Calculated properties

BaPt2Al2 (P21/c) by DFT (r2SCAN) → mean atomic volume 22.9 Å^3/atom
MgCd₃Zn₆S₁₀ (Pm) by DFT (r2SCAN) → mean atomic volume 21.5 Å^3/atom
Rb₂Ca₂PAs (P4mm) by DFT (PBEsol) → mean atomic volume 33.0 Å^3/atom
Ba₃InO (Pm3̄m) by DFT (r2SCAN) → mean atomic volume 33.2 Å^3/atom
Sr₂SnS₃F₂ (Pnma) by HSEsol → mean atomic volume 20.3 Å^3/atom; vs experimental value: volume 20.79 Å³/atom (diffraction)
MgAuCu₂ (I4/mmm) by hybrid DFT (HSE06) → mean atomic volume 14.8 Å^3/atom
YInSc₂Te₂ (P4mm), -0.8% (001) biaxial strain by DFT (PBEsol) → mean atomic volume 25.3 Å^3/atom
Ba2GaAl (R3m), +1.5% biaxial strain in the (0001) plane by DFT (LDA) → mean atomic volume 37.8 Å^3/atom
SrB₄O₇ (strontium tetraborate) (Pmn2₁) by LAK → mean atomic volume 8.5 Å^3/atom; vs experimental value: volume 8.37 Å³/atom (diffraction)
Ag₂BeSiS₄ (Pc) by r2SCAN+rVV10 → mean atomic volume 19.0 Å^3/atom
LaPrCu₂O₆ (R3̄), 2/2 superlattice by SevenNet-l3i5 (machine-learned potential) → mean atomic volume 11.7 Å^3/atom
Ti₂MoSn (P4/mmm) by DFT (PBEsol) → mean atomic volume 16.8 Å^3/atom
Sr2CaPd4Zn3 (P-4m2) by DFT (r2SCAN) → mean atomic volume 21.2 Å^3/atom
C4N6 (Cmce), at 4 GPa by HSE06+D3(BJ) → mean atomic volume 11.4 Å^3/atom; vs experimental value: C4N6 (Cmce) at ambient pressure: volume 14.21 Å³/atom (150 K, diffraction)
InGa₂As₂Sb (P3m1) by DFT (LDA) → mean atomic volume 26.1 Å^3/atom
Pb₂TeS (Pmn2₁) by DFT (r2SCAN) → mean atomic volume 31.6 Å^3/atom
Gd₂CdSe₄ (Fd3̄m) by DFT (r2SCAN) → mean atomic volume 29.5 Å^3/atom
t-sodium tetrathioantimonate by DFT (PBE) → mean atomic volume 24.1 Å^3/atom; vs experimental value: volume 23.39 Å³/atom (diffraction)
PdAu6In2 (C2/m) by PET-OMat-S (machine-learned potential) → mean atomic volume 18.4 Å^3/atom
Sr₂Mg₅Zn₅ (Pmmm) by DFT (r2SCAN) → mean atomic volume 22.2 Å^3/atom
rock-salt BaS (Fm-3m) by hybrid DFT (HSE06) → mean atomic volume 32.9 Å^3/atom; vs experimental value: volume 32.58 Å³/atom (diffraction)
LiGaSTe (Cc) by DFT (PBEsol) → mean atomic volume 24.1 Å^3/atom
Mo4TeS7 (R3m) by GFN1-xTB (tight binding) (remark: doubtful: it relaxed to a cell whose proportions differ from the given one's by over 8%) → mean atomic volume 18.3 Å^3/atom
KGdS4 (P4/nbm) by DFT (r2SCAN) → mean atomic volume 23.6 Å^3/atom